With DFT (PBE), we obtain for ThPo (Pm-3m, cubic) a formation energy of -0.76 eV per atom. When unstrained Ge2SSe (alloy, Pnma) is measured, the band gap is 1.38 eV (polarised absorption and photoreflectance). With rev-vdW-DF2, we obtain for Ge2SSe (P21/m) (-2.4% uniaxial strain along [100], other dimensions held) a calculated Eg of 0.70 eV. Calculations on Hf2Pd (I4/mmm, tetragonal) (biaxially strained by -0.5% in the (001) plane) with r2SCAN meta-GGA yield a min. optical phonon freq. at Γ (imag. as negative) of 112.4 cm⁻¹. With r2SCAN meta-GGA, we obtain for BiCd2O2(AsO4) (Cmc21, orthorhombic) an effective hole mass mh* along the direction of largest mass of 36.99 m₀, a vertical energy spacing from the valence band edge to the next band below of 0.08 eV, a smallest vertical gap to the next band up among states near the conduction band edge of 1.22 eV, a minimum VB1–VB2 splitting over states near the VBM of 0.00 eV, an energy of the lowest opposite-spin conduction state above the conduction band minimum of 0.00 eV and an energy separation between the VBM and the opposite-spin valence band edge of 0.00 eV.